PET-OMAD-S (machine-learned potential) predicts that Mo1 Os3 in Pmmn has an atomic volume of 14.2 Å3/atom.
PBEsol predicts that Bi2 Ge1 Te4 in I-4m2 has an atomic volume of 32.3 Å3/atom. Experiment gives Bi2 Ge1 Te4 (R-3m) a volume of 29.61 Å³/atom (diffraction).
r2SCAN+rVV10 predicts that Ag2S in P21212 has an atomic volume of 20.1 Å3/atom. Measurements on Ag2S (P21/c) find a volume of 18.93 Å³/atom (diffraction).
vdW-DF3-opt1 gives K3H2F in P-3m1 an atomic volume of 19.9 Å3/atom.